DFT results

Cu1 Rh5 Si2 Y2 (P4/mbm, no. 127)
functional: r²SCAN
states at the Fermi level per eV per atom of its element (Y 4d): 0.30
states at the Fermi level per eV per atom of its element (Rh 4d): 0.34
states at the Fermi level per eV per atom of its element (Cu 3d): 0.10
states at the Fermi level per eV per atom of its element (Si 3p): 0.21

Li5AlO4 (Pbca), interstitial O, in the growth that favours it most
functional: r2SCAN with HSE06 band edges
formation energy with Fermi level in mid gap: 1.98 eV

diamond-cubic Ge (Fd-3m), P on Ge's site next to Sb on Ge's site
functional: HSE06
net spin moment (charge +2): 0 μB
net spin moment (charge 0): 0 μB

Ni3 Pt1 (P6₃/mmc, no. 194)
functional: r²SCAN
remark: metallic, and in good metals electrons carry most of the heat
bulk over shear modulus: 2.57
longitudinal sound speed: 4.92 km/s
transverse sound speed: 2.49 km/s
mean sound speed: 2.79 km/s
Debye temperature: 364 K
minimum lattice thermal conductivity: 1.1 W/(m K)

C3 Hf1 Nb1 W1 (I4mm, no. 107)
functional: PBEsol
resistivity times mean free path, ρλ (in the basal plane): 8.039 10⁻¹⁶ Ω m²
resistivity times mean free path, ρλ (along c): 7.956 10⁻¹⁶ Ω m²
Poisson's ratio (Hill average): 0.231
longitudinal speed of sound in a polycrystal: 6.926 km/s
transverse speed of sound in a polycrystal: 4.096 km/s
elastic Debye temperature: 606.3 K

Ca3Pt4Si2 (C2/m), neutral Pt vacancy (9-fold site), 27-atom cell
functional: r2SCAN+SOC
density of states within about 0.4 eV of the Fermi level: 0.449 states/eV per atom

Cs1 Ge4 Li12 Na3 O16 (I4/m, no. 87)
functional: r²SCAN
static permittivity: 10

Ac2 Br2 Si1, neutral Br vacancy in a sheet, 35-atom supercell, elemental reference states
functional: r2SCAN+D4
remark: doubtful: it includes the strain energy of another functional's geometry
defect formation energy: 4.0 eV

CuGa2AsTe2 (I-4m2)
functional: PBEsol
lowest optical phonon at the zone centre (negative if imaginary): 50.71 cm⁻¹
mean lattice thermal conductivity at 300 K: 13.25 W/(m K)
lattice thermal conductivity across the c axis at 300 K: 14.60 W/(m K)
mean lattice thermal conductivity at 300 K with a single isotope of each element: 13.59 W/(m K)

K2Mn2CrO6 (C2)
functional: r2SCAN+U
electrons per atom (filled shells, O 2p): 5.0
band centre from the valence band top (filled shells, O 2p): -3.67 eV

CuZnRhF6 (P42nm)
functional: r²SCAN
gap slope with pressure: 15.6 meV/GPa
theoretical gap slope with log volume: -1.70 eV
theoretical least direct gap slope with log volume: -2.20 eV
hydrostatic bulk modulus: 109 GPa

Ca1 Pd4 Sn2 Y1 (P-6m2, no. 187)
functional: r²SCAN
wavelength (dip in reflectance): 470 nm
reflectance (dip in reflectance): 30 %

HoVO4 (I41/amd)
functional: r2SCAN0
elastic constant C33: 355 GPa
elastic constant C44: 54.7 GPa
elastic constant C66: 20.3 GPa
expt.: C33 = 310.5 GPa, C44 = 48.5 GPa, C66 = 16.07 GPa

Al1 Cu1 Ge2 La1 (I-4m2, no. 119)
functional: r²SCAN
plasma frequency: 4.65 eV
rms Fermi velocity: 6.23 ×10⁵ m/s
resistivity times mean free path: 15.8 ×10⁻¹⁶ Ω m²
lowest plasma frequency: 3.82 eV
highest plasma frequency: 5.96 eV
resistivity times mean free path along best axis: 10.7 ×10⁻¹⁶ Ω m²

lithium hexahydridoplatinate(IV) (Fm-3m, no. 225), native Li interstitial
functional: HSE06
transition level above valence band (+1/0): 3.86 eV
transition level below conduction band (+1/0): 0.03 eV

As2 Ge3 P1 (C2/m, no. 12)
functional: r2SCAN+rVV10
elastic constant (C44): 24.3 GPa
elastic constant (C55): 23.1 GPa
elastic constant (C66): 36.4 GPa
elastic constant (C15): 18.6 GPa
elastic constant (C25): 9.7 GPa
elastic constant (C35): 19.9 GPa

Al2 Ga2 Mn3, (100)-oriented slab, thickness ≈ 8 Å, indices referred to the ordered cell, Tl substituted for the outermost Al
functional: LDA
work function: 4.5 eV

Ag3 Au3 Sn2 (Pmm2, no. 25), 1/1 superlattice
functional: r²SCAN
reflectance at 589 nm: 74.04 %
refractive index at 589 nm: 2.053
extinction coefficient at 589 nm: 4.724
refractive index at 193 nm: 1.125
extinction coefficient at 193 nm: 1.613

Ge1 Pd1 Ti6 (Pm-3, no. 200)
functional: r²SCAN
permittivity at 633 nm (ε1): -12
permittivity at 633 nm (ε2): 17

Fe3O4 (P41)
functional: r2SCAN+U
volume: 11 Å³/atom
expt.: Fe3O4 (Fd-3m): volume = 10.57 Å³/atom (diffraction)

L12 TiNi₃
functional: PBEsol
elastic constant C44: 134.5 GPa
Drude plasma energy (mean over directions): 2.545 eV
resistivity times mean free path, ρλ (mean over directions): 33.62 10⁻¹⁶ Ω m²
Poisson's ratio (Hill average): 0.284
longitudinal speed of sound in a polycrystal: 6.626 km/s
transverse speed of sound in a polycrystal: 3.640 km/s

NiMnTe (F-43m)
functional: r²SCAN
elastic constant (C11): 162 GPa
elastic constant (C12): 75.1 GPa
elastic constant (C44): 53.0 GPa

Ge1 V6 W1 (Pm-3, no. 200), Mn dopant on a W site, substitution level 1/4
functional: PBEsol
density of states within about 0.4 eV of the Fermi level: 0.918 states/eV per atom

Bi12 O20 Ru1 (I23, no. 197)
functional: r2SCAN, averaged at 300 K, over all directions
mean hole mass: 7.65 mₑ